First-principles data

Crystal; Symmetry; Case; observed; Theory; Remark; Result
rock-salt BaO; Fm-3m; -; highest zone-centre phonon 146 cm⁻¹ (infrared TO mode); PBEsol; "doubtful; without LO-TO splitting"; highest Γ-point phonon frequency 78 cm⁻¹
SnCa; P4/mmm; wavelength: 555, thickness: 10; -; PBEsol, from the optical spectrum; -; plasma frequency of the conduction electrons 5.99 eV
NiAs-type CuSn; -; -; -; r2SCAN; -; "300 K lattice-scattering resistivity in the basal plane 5.458 uOhm cm; c-axis electron-phonon resistivity at 300 K 7.273 uOhm cm; e-ph coupling constant 0.349; mean free path of electrons at 300 K 16.11 nm"
CuIrW2; Pmm2; -; -; PET-OMat-S (machine-learned potential); without LO-TO splitting; highest Γ-point phonon frequency 219 cm⁻¹
Rb2WO4; Cmcm; -; Rb2WO4 (C2/m): volume 20.38 Å³/atom (diffraction); r2SCAN; -; mean atomic volume 22 Å³ per atom
boron nitride; P-6m2; -; optical gap 6.04 eV (deep-UV cryogenic micro-photoluminescence of the exciton); rev-vdW-DF2; -; computed energy gap 4.3 eV
HCC–Si–Si–F dimer with S inserted into the dimer bond (−1% applied strain); -; -; -; r2SCAN ΔSCF with a full core hole; -; ΔE_B(Si 2p) of the right atom 1.31 eV
Mn2YB2; I4/mmm; -; -; r2SCAN; -; "mass density 5.88 g cm⁻³; cohesive energy E_c 4.98 eV atom⁻¹; total DOS at the Fermi energy 0.42 per eV per atom"
ordered Ga0.25Al0.75As; P-43m; -; -; r2SCAN; -; mean atomic volume 23 Å³ per atom
V2LaSrO6; I-4; -; -; r2SCAN+U+rVV10; -; magnetic moment per atom 0.0 μ_B/atom
NiDy2KO5; P2_1/c; -; -; r2SCAN+U; "4f moments left out; the magnetic order is undecided"; magnetic moment per atom 0.0 μ_B/atom
VCuCs2S4; Fddd; -; -; PBE; -; "mass density 3.45 g cm⁻³; cohesive energy E_c 3.89 eV atom⁻¹"
Sn4AuCs3; Pmmn; -; -; mBJ; -; computed difference between the lowest direct gap and the fundamental band gap in mBJ 0.25 eV
alpha-Sn; Fd-3m; +2% uniaxial strain along [111], other dimensions held; Sn (diamond cubic (alpha-Sn), Fd-3m): highest zone-centre phonon 198 cm⁻¹ (film, 300 K, Raman spectroscopy); PBE; without LO-TO splitting; highest Γ-point phonon frequency 179 cm⁻¹
GaAs (dopant: Zn, doping density: 10^18.82/cm³, growth: 800 °C at anion share 0.4); -; -; -; VASP (PBEsol with hybrid band edges); -; "log10 of the hole concentration in cm⁻³ 18.82; log₁₀ of the charge carried by compensating defects in e per cm³ 14.58; decimal logarithm of the solubility in atoms per cubic centimetre 19.76; thermodynamic supersaturation -0.408 eV"
YCaNaSe3; Imm2; -; -; r2SCAN; -; r2SCAN high-frequency relative permittivity 5.54
La2GeBr2; R-3m; -; -; vdW-DF-cx; -; exfoliation energy normalised by in-plane area 12.8 meV Å⁻²
InAuPdAg; P3m1; -; -; r2SCAN; -; formation enthalpy -0.2 eV atom⁻¹
zinc-blende ZnS; F-43m; ε_biax = -1.5% in the (001) plane; unstrained ZnS (sphalerite, F-43m): band gap 3.6 eV (at Γ); GW (G0W0 from PBE); -; computed energy gap 3.4 eV
FeB-type lanthanum monosilicide; -; -; -; LDA; -; electronic DOS in a window of about ±0.2 eV centered on the Fermi energy 0.820 states/eV per atom
WC-type VN; P-6m2; -; VN (Fm-3m): Debye temperature 420 K (calorimetric); PBEsol; -; Debye temperature from elastic constants 1069 K
zirconium pyroarsenate; P2_1; -; -; DD-r2SCANH with spin-orbit coupling; -; computed energy gap 8.2 eV
IrMnSrO6; P-31c; transition: Néel; -; r2SCAN linear response, mean field; -; T_N^MFA (linear response) 516 K
AlCu; Cmcm; -; AlCu (C2/m): formation enthalpy -9.5 kcal/mol (298 K); r2SCAN; -; formation enthalpy -0.2 eV atom⁻¹
AlInCs2H6; Cmcm; -; -; r2SCAN; -; mean atomic volume 23 Å³ per atom
BeCN2; P2_1/c; -; -; AFQMC on cohesion (with the RPA's size correction); -; "AFQMC atomization energy per atom 5.76 eV atom⁻¹; correlation share of E_coh 36 %"
fcc calcium metal; Fm-3m; pressure: 3 GPa; -; LDA; -; avg. Fermi velocity v_F 2.691 10⁵ m/s
scandium orthoniobate; Cmmm; under uniaxial strain of +3% in the [010] direction; unstrained ScNbO4 (monoclinic wolframite-type, P2/c): band gap 4.8 eV (powder, UV-vis diffuse reflectance); LDA; -; computed energy gap 2.1 eV
Rb2N3Br; I4/mmm; -; -; a fit to the RPA's screening (on r2SCAN's bands); -; inverse screening length μ 1.27 Å⁻¹
CaCuP; P63/mmc; Si substituting for P, 1 in 8; -; PBEsol; -; substitution energy E_sub 1.4 eV
CdRb6O4; P6_3mc; -; -; r2SCAN; -; "mass density 4.63 g cm⁻³; cohesive energy E_c 2.72 eV atom⁻¹"
Mn5O6; C2; -; -; r2SCAN; -; "mass density 4.73 g cm⁻³; cohesive energy E_c 4.92 eV atom⁻¹"